| Crystal | Symmetry | System | Functional | Remark | Result | observed |
|---|---|---|---|---|---|---|
| Gd2TaO5 | C2/m, no. 12 | - | r2SCAN meta-GGA | - | density 8.50 g/cm³; energy above competing phases 60 meV/atom; cohesive energy 7.24 eV/atom | - |
| Sr2Mg4Zn3Ga | P-4m2, no. 115 | - | r2SCAN meta-GGA | - | colour CIELAB (L*) 87; colour CIELAB (a*) 4; colour CIELAB (b*) 11; colour CIELAB (C*) 12 | - |
| Mg3SSe2 | Immm | +1% biaxial strain in the (001) plane | r2SCAN meta-GGA | - | lowest optical phonon at the zone centre (negative if imaginary) 110.6 cm⁻¹; mean lattice thermal conductivity at 300 K 5.132 W/(m K); mean lattice thermal conductivity at 300 K with a single isotope of each element 5.206 W/(m K) | - |
| Ni(111)/ZrO2(−111) (baddeleyite structure) | - | - | r²SCAN+rVV10 | this method failed a lab check: a work of adhesion's change between two substrates | work of separation 1.50 J/m²; work of adhesion (at most twice the metal's surface energy) 1.50 J/m²; contact angle 113 degrees | Ni on ZrO2: work of adhesion = 0.9 J/m² (liquid metal) |
| Th2NiSi2 | C2/m, no. 12 | - | r2SCAN meta-GGA | - | shear modulus 53 GPa; Young's modulus 138 GPa | - |
| Ag6Ga2Al3 | R-3m, no. 166 | - | r2SCAN meta-GGA | - | elastic constant (C11) 127 GPa; elastic constant (C12) 93.3 GPa; elastic constant (C13) 63.0 GPa; elastic constant (C33) 177 GPa; elastic constant (C44) 21.0 GPa; elastic constant (C14) 7.4 GPa | - |
| Rh6Cu3AlIn2 | C2/m | - | PET-OMat-S (machine-learned potential) | - | shear modulus (Hill average) 59.93 GPa; Young's modulus (Hill average) 160.9 GPa; Poisson's ratio (Hill average) 0.343; longitudinal speed of sound in a polycrystal 4.966 km/s; transverse speed of sound in a polycrystal 2.428 km/s; elastic Debye temperature 333.0 K | - |
| C12H20BPSi | P21 | - | r²SCAN+rVV10 | - | mean Bader charge (Si) 2.90 e; mean Bader charge (B) 1.72 e; mean Bader charge (C) -0.42 e; mean Bader charge (P) 1.59 e; mean Bader charge (H) -0.06 e | - |
| Ni5Co2Sn | I4/mmm, no. 139 | - | optB88-vdW | doubtful: it includes the strain energy of another functional's geometry | energy of formation -0.04 eV/atom | - |
| Si0.245Ge0.755 | Fd-3m | random alloy | HSE06 hybrid DFT | - | gaps to the conduction edge at other points (L) 1.09 eV | - |
| Ca4Rh7Sb6 | Im-3m | - | r2SCAN meta-GGA | - | electrons per atom (filled shells, Rh 4d) 8.6; band centre from the Fermi level (filled shells, Rh 4d) -2.44 eV; electrons per atom (filled shells, Sb 5s) 1.6; band centre from the Fermi level (filled shells, Sb 5s) -10.09 eV; electrons per atom (filled shells, Sb 5p) 3.6; band centre from the Fermi level (filled shells, Sb 5p) -3.65 eV | - |
| Sr4AsI5 | C2/m | - | r²SCAN+rVV10 | - | electrons per atom (filled shells, As 4s) 1.8; band centre from the valence band top (filled shells, As 4s) -8.64 eV; electrons per atom (filled shells, As 4p) 5.0; band centre from the valence band top (filled shells, As 4p) -0.50 eV; electrons per atom (filled shells, I 5p) 5.7; band centre from the valence band top (filled shells, I 5p) -2.71 eV | - |
| Ca2Mg2Zn15 | R-3m, no. 166 | - | r2SCAN meta-GGA | - | unscreened plasma energy of free electrons 5.24 eV; least unscreened plasma energy over polarisations 5.04 eV; lowest plasmon 11.88 eV; plasmonic quality −ε1/ε2 at 633 nm 0.48; sunlight absorbed by an opaque piece 26 %; daylight through a 10 nm film 13 % | - |
| alpha-Sr2CrO4 | - | (001) facet, O termination above Sr | r²SCAN+U | - | outer atoms move out from slab middle (O) -0.02 Å | - |
| DyPd2Si2 | I4/mmm | - | r2SCAN meta-GGA | - | elastic constant (C11) 215 GPa; elastic constant (C12) 77.4 GPa; elastic constant (C13) 123 GPa; elastic constant (C33) 233 GPa; elastic constant (C44) 71.4 GPa; elastic constant (C66) 47.4 GPa | - |
| NiZnSb | F-43m | - | r2SCAN meta-GGA | - | mean Bader charge (Ni) -0.41 e; mean Bader charge (Zn) 0.41 e; mean Bader charge (Sb) 0.01 e | - |
| platinum trifluoride (PtF3) | P321, no. 150 | - | LAK | - | density of states within about 0.4 eV of the Fermi level 0.357 states/eV per atom | - |
| Ti4IrBi2 | I4/mcm, no. 140 | - | r2SCAN meta-GGA | With all its spins parallel, the crystal lies 4.4 meV per spin above this order in r2SCAN, which is far less than in the model. So its spins don't follow the model, and none of these values can be relied on | Neel temperature 116 K; mean field temperature 168 K; Curie Weiss temperature -14 K; magnon bandwidth 164 meV; fastest magnon speed 46 km/s | - |
| Co2Pt | Pnma, no. 62 | - | r2SCAN meta-GGA | - | elastic constant (C44) 134 GPa; elastic constant (C55) 50.0 GPa; elastic constant (C66) 152 GPa | - |
| ScMn5Ga7 | Imm2 | - | r2SCAN meta-GGA | - | states at the Fermi level per eV per atom of its element (Sc 3d) 0.65; states at the Fermi level per eV per atom of its element (Mn 3d) 0.77; states at the Fermi level per eV per atom of its element (Ga 4s) 0.047; states at the Fermi level per eV per atom of its element (Ga 4p) 0.22 | - |
| Mg5AgIn4 | P4/mmm, no. 123 | - | r2SCAN meta-GGA | - | elastic constant (C11) 67.5 GPa; elastic constant (C12) 30.5 GPa; elastic constant (C13) 49.6 GPa; elastic constant (C33) 54.9 GPa; elastic constant (C44) 16.2 GPa; elastic constant (C66) 27.4 GPa | - |
| C14 MgIr2 | - | - | PBEsol + spin-orbit coupling | - | superconducting gap 0.20 meV; gap spread 35 %; London penetration depth 68 nm; coherence length 230 nm; Sommerfeld coefficient with phonon enhancement 7.7 mJ/(K² mol of formula units); states of both spins at Fermi level 0.71 per eV per atom | - |
| Hf3As2 | Pnma, no. 62 | - | r2SCAN meta-GGA | - | net moment 0.00 μB/atom | - |
| ZnIn2Se4 | R3m | - | HSE06+D3 | - | volume 26.2 Å³/atom | ZnIn2Se4 (I-4): volume = 26.60 Å³/atom (diffraction) |
| Rb2U3IrO12 | R-3m, no. 166 | - | r2SCAN meta-GGA | - | hole mass (in the ab plane) 2.1 m_e; hole mass (along c) 2.5 m_e | - |
| LaRh2SnGe | P4/nmm, no. 129 | (101) facet, La termination above RhSn | r2SCAN meta-GGA | - | tensile surface stress averaged over directions 1.7 N/m | - |
| Li3I2Br | Cmc2_1, no. 36 | (010) facet | r²SCAN+rVV10 | - | surface energy 0.23 J/m2 | - |
| Li2SrCaCl6 | R3 | - | r²SCAN+rVV10 | - | energy above hull 42 meV/atom; cohesive energy 4.06 eV/atom; density 2.50 g/cm³ | - |
| BaScZn | P4/mmm, no. 123 | - | PET-MAD-S 1.6 (machine-learned potential) | - | volume 29.3 Å³/atom | - |
| Te2Se | P6_3mc, no. 186 | N_Se | r²SCAN+rVV10 with HSE06 band edges | - | transition level above valence band (+3/-1) 0.34 eV; transition level below conduction band (+3/-1) 0.47 eV | - |
| SrPb2IrO6 | P2_1/c, no. 14 | - | r2SCAN meta-GGA | - | field gradient Vzz (Sr) -8.17 ×10²¹ V/m²; field gradient's asymmetry (Sr) 0.36; quadrupole coupling size (Sr) 60.3 MHz; highest NQR line (Sr) 9.94 MHz; field gradient Vzz (Pb) -7.45 ×10²¹ V/m²; field gradient's asymmetry (Pb) 0.90 | - |
| CuV8O20 | P2/m, no. 10 | - | r2SCAN meta-GGA | - | bulk modulus 73 GPa | - |